DFT results

Nb4Co2C (space group Fd-3m) by r2SCAN -> atomic volume 14.2 Å3/atom
Hf5Zn (space group #189) by PBEsol -> atomic volume 20.3 Å3/atom
LaScNi2Sn2 (space group #164) by HSE06 -> atomic volume 20.9 Å3/atom
Pb2SnSi3C6 (space group #1) by SOGGA -> atomic volume 13.7 Å3/atom
NiSi0.5Ge0.5 (space group #62), randomly mixed alloy by r2SCAN -> atomic volume 12.6 Å3/atom
TiTa2Mo6 (space group P-31m) by r2SCAN -> atomic volume 16.1 Å3/atom
LiCaP (space group #129) by LAK -> atomic volume 19.2 Å3/atom
NaSbBr2F4 (space group #84) by r2SCAN -> atomic volume 21.6 Å3/atom
Si3Te4 (space group R-3m) by r²SCAN+rVV10 -> atomic volume 25.5 Å3/atom
MgRhZn (space group #38), +3% biaxial strain in the (100) plane by HSE06 -> atomic volume 15.3 Å3/atom
Co3Zn (space group P4/mmm) by PBEsol -> atomic volume 11.0 Å3/atom
V2Cu (space group Fmmm) by PET-MAD-S 1.6 (machine-learned potential) -> atomic volume 12.6 Å3/atom
ordered In0.25Al0.75Se (space group #186) by r²SCAN+D3(BJ) -> atomic volume 26.0 Å3/atom
BaLa3Mn4O10 (space group Cc) by r²SCAN+U -> atomic volume 14.5 Å3/atom
Ag4S2F3 (space group #15) by r2SCAN -> atomic volume 16.0 Å3/atom
Ti3Zn4Al2 (space group #12) by r2SCAN -> atomic volume 15.2 Å3/atom
K16Cd8Te15 (space group #5) by r²SCAN+rVV10 -> atomic volume 37.6 Å3/atom
ScAsSe (space group #129) by r2SCAN -> atomic volume 19.6 Å3/atom
RuAuF6 (space group #166) by r2SCAN -> atomic volume 13.2 Å3/atom
Cs3Bi2Br9 (space group P-3m1) by rev-vdW-DF2 -> atomic volume 38.2 Å3/atom; vs experimental value: volume = 38.79 Å³/atom (diffraction)
BaCaMg4As4 (space group Cmme) by SevenNet-l3i5 (machine-learned potential) -> atomic volume 25.4 Å3/atom
C6H16N2O10Te2V2 (space group #2) by r²SCAN+rVV10 -> atomic volume 9.8 Å3/atom; vs experimental value: volume = 10.21 Å³/atom (100 K, diffraction)
CdAs2 (space group P-3m1) by PBEsol -> atomic volume 21.3 Å3/atom
Pb4CdTe2S3 (space group #71) by r2SCAN -> atomic volume 28.9 Å3/atom
Y3Ga (space group Immm) by r2SCAN -> atomic volume 27.9 Å3/atom
Y3Ni2Ga7 (space group Cmmm) by r2SCAN -> atomic volume 18.2 Å3/atom
NbCO4 (space group #136) by r²SCAN+rVV10 -> atomic volume 13.3 Å3/atom
Pt4Au5 (space group #139) by r2SCAN -> atomic volume 16.5 Å3/atom
IrAl2 (space group #225) by r2SCAN -> atomic volume 16.7 Å3/atom
CsRbTeF6 (space group #143) by r2SCAN -> atomic volume 18.8 Å3/atom
Ca7CuZn8O16 (space group #4) by r²SCANh -> atomic volume 11.6 Å3/atom
rhombohedral K2Sn2O3 by r2SCAN -> atomic volume 21.3 Å3/atom; vs experimental value: volume = 21.28 Å³/atom (diffraction)